cubic CaF<sub>2</sub> in Fm-3m (ε = +1.5% along [110], all other strain components zero) was studied in HSE06+BSE, where its E<sub>B</sub> of the lowest-lying direct exciton equals 1.320 eV, its energy of the first bright exciton equals 8.240 eV and its 589 nm refractive index with excitonic contributions included equals 1.571. Experimentally, unstrained CaF2 (Fm-3m) has an exciton binding energy of 1 eV (single crystal, from exciton peak to conduction band bottom, spectra accuracy about 0.6 eV, X-ray emission/quantum yield spectra) and a refractive index of 1.4338 (polycrystal, at 589 nm, 297 K, hot-pressed, 99.998% dense, spectrometer). rhombohedral ordered Cd<sub>0.375</sub>Hg<sub>0.125</sub>Zn<sub>0.5</sub>Te in R3m was studied in PBEsol, where its hole effective mass (harmonic mean over directions) equals 0.147 mₑ. The (111) facet of cubic VW<sub>3</sub> in Pm-3n was studied in r²SCAN, where its surface energy γ equals 3.60 J/m². cubic Hf<sub>6</sub>Co<sub>7</sub>Ga<sub>16</sub> in Fm-3m was studied in r2SCAN+SOC, where its orbital magnetic moment of hafnium with spins along the a axis equals -0.006 μ_B. Electrons as charge carriers in inverse spinel Zn<sub>2</sub>SnO<sub>4</sub> in Imma was studied in HSE06+SOC, where its maximum power factor divided by relaxation time at 300 K equals 2.1 ×10¹⁰ W/(m K² s), its maximum power factor divided by relaxation time at 600 K equals 5.9 ×10¹⁰ W/(m K² s) and its maximum power factor divided by relaxation time at 900 K equals 11 ×10¹⁰ W/(m K² s). Within HSE06, tetragonal BaPd<sub>2</sub>Ag<sub>4</sub> in I4/mmm is found to have a theoretical energy gap of 0.00 eV. Within r²SCAN, orthorhombic Y<sub>3</sub>Rh<sub>3</sub>Zn in Cmcm is found to have a worst-axis ρ<sub>0λ</sub> of 24.9 ×10⁻¹⁶ Ω m². monoclinic Ba<sub>2</sub>RhZnN in P2<sub>1</sub>/m was studied in r2SCAN+rVV10, where its barium 5p occupation number per atom equals 6.0, its occupied Ba 5p band center relative to the Fermi level equals -13.37 eV, its rhodium 4d occupation number per atom equals 8.5, its occupied Rh 4d band center relative to the Fermi level equals -2.25 eV, its zinc 3d occupation number per atom equals 10 and its occupied Zn 3d band center relative to the Fermi level equals -7.11 eV. Within r2SCAN+rVV10, the point defect V<sub>C</sub><sup>0</sup> in monoclinic C<sub>2</sub>H<sub>6</sub>ClCuN<sub>7</sub> in P2<sub>1</sub>/c (4e site (0.43, 0.18, 0.5), under C-rich conditions) is found to have a defect formation energy of -0.27 eV. Within HSE06, Rb2CaHg2Se4 in C2/m is found to have a theoretical direct gap E<sub>g</sub>^dir of 1.76 eV, a theoretical electronic band gap E<sub>g</sub> with SOC included of 1.63 eV and a theoretical minimum vertical band gap in the presence of SOC of 1.63 eV. Within r2SCAN+SOC, rhombohedral CuSbS<sub>3</sub> in R-3 (remark: The undoped crystal's own electrons and holes change the coefficient by 10 μV/K or more up to 10¹⁸ per cm³ at 300 K, up to 10¹⁹ at 600 K and up to 10²⁰ at 900 K, and the second set's often at heavier doping and lower temperature too. Those values, of which some even have their sign reversed, hang on the gap, and on giving electrons and holes the same relaxation time. r2SCAN usually makes a gap too narrow. HSE06 gives these bands a gap of 0.86 eV) is found to have a σ<sub>a</sub>/τ (undoped, 300 K) of 0.013 ×10¹⁸ per Ω m s, a σ<sub>a</sub>/τ (undoped, 600 K) of 0.55 ×10¹⁸ per Ω m s, a σ<sub>a</sub>/τ (undoped, 900 K) of 2.6 ×10¹⁸ per Ω m s, an intrinsic σ/τ along c at 300 K of 0.0036 ×10¹⁸ per Ω m s, an intrinsic σ/τ along c at 600 K of 0.11 ×10¹⁸ per Ω m s and an intrinsic σ/τ along c at 900 K of 0.39 ×10¹⁸ per Ω m s. Within r²SCAN, Ru<sub>3</sub>Ni in contact with a-ZrO<sub>2</sub> (remark: a learned potential made the glass; this method failed a lab check: effective work function on HfO₂) is found to have a WF_eff of 4.468 eV. Within r²SCAN, Ba2AgSn in P21/m is found to have a barium 5p occupation number per atom of 6.0, an occupied Ba 5p band center relative to the Fermi level of -14.24 eV, a silver 4d occupation number per atom of 9.9, an occupied Ag 4d band center relative to the Fermi level of -4.74 eV, a tin 5s occupation number per atom of 1.7 and an occupied Sn 5s band center relative to the Fermi level of -6.88 eV. Within GW (G0W0@r2SCAN), SeO2 in P42/mbc (-1.2% uniaxial strain along [100]) is found to have a theoretical energy gap of 5.44 eV. Within r2SCAN+rVV10, monoclinic AgC<sub>2</sub>Sb in Cc is found to have a theoretical energy gap of 0.00 eV. A dilute Sc solute on Ti's site in Ti3O in P-31c was studied in r²SCAN (remark: with a chemical potential of -0.14 eV for the replaced atom), where its solution energy relative to the elemental solute equals 0.10 eV. rhombohedral MgSc<sub>2</sub>C in R-3m was studied in MS2, where its heat of formation equals -0.39 eV atom⁻¹. tetragonal YNiGa<sub>2</sub>Al<sub>4</sub> in P4/mmm was studied in r²SCAN, where its avg. Bader vol. (Y) equals 16.6 Å3, its avg. Bader vol. (Ni) equals 29.8 Å3, its avg. Bader vol. (Ga) equals 27.2 Å3 and its avg. Bader vol. (Al) equals 9.1 Å3. Na on K's site in α-KHF2 in I4/mcm was studied in r2SCAN with HSE06 band edges, where its (+1/0) thermodynamic transition level above the valence band edge equals 2.75 eV and its (+1/0) thermodynamic transition level below the conduction band edge equals 6.64 eV. Within r²SCAN, orthorhombic CuS<sub>3</sub>Br in Pmna is found to have an average electron effective mass of 0.89 mₑ. tetragonal EuZn<sub>2</sub>Sn<sub>2</sub> in P4/nmm was studied in r²SCAN, where its Eu 5d PDOS at E<sub>F</sub> (states/eV/Eu atom) equals 0.14, its Eu 4f PDOS at E<sub>F</sub> (states/eV/Eu atom) equals 0.15, its Zn 3d PDOS at E<sub>F</sub> (states/eV/Zn atom) equals 0.006, its Sn 5s PDOS at E<sub>F</sub> (states/eV/Sn atom) equals 0.032 and its Sn 5p PDOS at E<sub>F</sub> (states/eV/Sn atom) equals 0.23. hexagonal Li<sub>3</sub>As in P6<sub>3</sub>/mmc was studied in DD-r2SCANH with spin-orbit coupling, where its DD-r²SCANH direct–fundamental gap difference E<sub>g</sub>,dir − E<sub>g</sub> equals 1.42 eV. orthorhombic BaGaF<sub>5</sub> in P2<sub>1</sub>2<sub>1</sub>2<sub>1</sub> was studied in r²SCAN (remark: signs depend on the cell's orientation), where its Pockels coefficient r<sub>52</sub> equals -0.64 pm/V, its Pockels coefficient r<sub>41</sub> equals -0.39 pm/V and its Pockels coefficient r<sub>63</sub> equals -0.19 pm/V. Within r²SCAN, tetragonal Cu<sub>2</sub>PtGa in P4/mmm is found to have a real part of the relative permittivity at 633 nm of -7.0 and an imaginary part of the relative permittivity at 633 nm of 14. Within r²SCAN, the (001) facet of orthorhombic MoRu<sub>6</sub>Al<sub>5</sub> in Immm (top layer Ru<sub>2</sub>Al<sub>2</sub>, then MoRu<sub>2</sub>Al) is found to have a WF of 4.69 eV. Within r²SCAN, tetragonal La<sub>2</sub>NiIr<sub>3</sub>Al<sub>4</sub> in P-4m2 is found to have an unscreened intraband plasma energy of 3.98 eV, a minimum unscreened plasma energy over polarizations of 3.29 eV, a lowest plasmon frequency of 14.66 eV, a total solar absorptance of an opaque surface of 41 %, a visible transmittance T<sub>vis</sub> at a film thickness of 10 nm of 24 % and a width of the photon-energy range with hyperbolic dispersion of 0.00 eV. Within r2SCAN+rVV10 shifted to the HSE06 gap, monoclinic Tl<sub>3</sub>TmSc<sub>2</sub>Te<sub>6</sub> in C2/m (remark: 4f levels left out) is found to have a theoretical excess of the optical onset over the energy gap of 1.10 eV, an E<sub>onset</sub> (direct absorption, α = 10/μm) of 2.28 eV, a 589 nm absorption coefficient due to k-conserving transitions of 2.2 per μm and a theoretical maximum power conversion efficiency of a 0.5 μm thick solar cell from direct absorption of 8.2 %. Within r²SCAN, the O 1s core level of orthorhombic LaTiO<sub>3</sub> (reference: IrO2, in space group 136) is found to have a core-level shift excluding final-state screening of -0.10 eV. Within r2SCAN+rVV10, triclinic C<sub>3</sub>H<sub>4</sub>KN<sub>9</sub>O<sub>3</sub> in P-1 is found to have a hull distance of 457 meV per atom, a cohesive energy per atom of 4.40 eV atom⁻¹ and a volumetric mass density of 1.93 g/cm3. Within r2SCAN+rVV10, IrAgRb2Cl6 in Fm-3m is found to have a hull distance of 0.0 meV per atom, a cohesive energy per atom of 3.42 eV atom⁻¹, a volumetric mass density of 4.54 g/cm3 and a SOC-corrected formation energy of -1.400 eV atom⁻¹. Within vdW-DF3-opt1, cubic ScNiSn in F-43m is found to have a cell volume per atom of 18.7 Å³/atom. Experiment gives ScNiSn (Pnma) a volume of 18.03 Å³/atom (diffraction). Na2SrZn2O4 in C2/m was studied in HSE06, where its theoretical direct gap E<sub>g</sub>^dir equals 3.36 eV and its theoretical electronic band gap E<sub>g</sub> with SOC included equals 3.30 eV.